DFT results

Compound & Space group & System & experiment & Theory & Result \\
\hline
palmierite-type Ba$_3$Nb$_2$O$_8$ & R-3m & -1.6% (0001) biaxial strain & unstrained Ba3Nb2O8 (R-3m): a = 6.048, c = 21.289 Å (diffraction) & r2SCAN & unit cell dimension a 5.965 Å; cell parameter along the c axis 21.60 Å; ρ 5.433 g/cm³; average nearest-neighbour interatomic distance 2.031 Å; shortest Nb–X distance (X in the first shell) 1.842 Å; first-shell Nb bond distance (max.) 1.847 Å \\
Mn$_2$Si$_2$Y & I4/mmm & - & - & HSE06 & computed energy band gap 0.00 eV \\
C$_5$H$_{11}$GdO$_8$ & P2$_1$/m & - & - & r²SCAN+rVV10 & C 2p electron count per atom (filled states) 2.3; occupied C 2p band center relative to the valence band maximum -4.25 eV; O 2p electron count per atom (filled states) 4.8; occupied O 2p band center relative to the valence band maximum -2.71 eV \\
Ag3Sn2Si3P6 & I-43m & - & - & r2SCAN & computed SOC-corrected minimum direct gap 0.40 eV \\
Pd$_9$ScTi$_2$ & P4/mmm & - & - & r2SCAN & elastic modulus c$_{11}$ 269 GPa; elastic modulus c$_{12}$ 142 GPa; elastic modulus c$_{13}$ 142 GPa; elastic modulus c$_{33}$ 267 GPa; elastic modulus c$_{44}$ 110 GPa; elastic modulus c$_{66}$ 112 GPa \\
MnAl2Ge & Cmcm & -1.5% biaxial strain in the (010) plane & - & PBEsol & first-shell Al bond distance (max.) 3.079 Å; perpendicular strain ε$_⊥$ along the (010) normal 1.723 % \\
AuCd-type NbPt & - & [010], [001] shear strain component = +3.6% & unstrained NbPt (phase not stated): band gap = 0 eV (a metal, no gap) & WC+SOC & computed energy band gap 0.00 eV \\
4H-CSi & P6$_3$mc & defect pair of carbon-site nitrogen and carbon-site nitrogen & - & HSE06 & magnetic moment (q = +2) 0 Bohr magnetons; magnetic moment (q = 0) 0 Bohr magnetons \\
C$_2$IrY & Amm2 & - & - & r2SCAN & elastic modulus c$_{44}$ 123 GPa; elastic modulus c$_{55}$ 51.2 GPa; elastic modulus c$_{66}$ 78.0 GPa \\
Ge$_2$Pd$_5$ & C2/c & (110) surface plane & - & RPBE & γ$_{surf}$ 0.93 J/m^2 \\
NbPtTe$_5$ & Cmcm & - & - & r²SCAN+rVV10 & bulk resistivity times mean free path along the axis where the product is largest 270 ×10⁻¹⁶ Ω m² \\
DyRb$_4$S$_8$U$_3$ & R-3m & - & - & r²SCAN+rVV10 & E$_f$ -1.86 eV atom⁻¹ \\
AgPdRhTi & Pmmm & - & - & PBEsol & lowest ω$_{opt}$(Γ) (< 0 if imaginary) 99.92 cm-1 \\
Rb2MnI6 & Fm-3m & - & - & r²SCAN+U+rVV10 & reflectance (λ = 450 nm) 11 %; reflectance (λ = 550 nm) 8 %; reflectance (λ = 633 nm) 6 %; reflectance (λ = 650 nm) 5 % \\
Co$_4$SiY & P-6m2 & - & - & r2SCAN & shear modulus G 66.8 GPa; modulus of elasticity 174 GPa; Poisson's ratio ν 0.30; ρ 7.08 g/cm³; bulk modulus 147 GPa; universal anisotropic index 0.16 \\
Br$_4$CsF$_4$Fr$_3$ & Amm2 & - & - & PET-MAD-S 1.6 (machine-learned potential) & K$_0$ 25 GPa \\